When gamma′-GaSe (R-3m) is calculated with r2SCAN, the least direct gap in r2SCAN, from whose bands the model starts is 1.70 eV. When GaSe (phase not stated) is measured, the smallest direct gap is 2.13 eV (single crystal, 10 K, direct, at zone centre, n=1 exciton energy plus binding energy, excitonic reflection spectrum).
When CaSnN2 (R-3m) is calculated with r2SCAN, the least direct gap in r2SCAN, from whose bands the model starts is 2.27 eV. As measured, CaSnN2 (R-3m) has a band gap of 2.3 eV (UV-vis diffuse reflectance).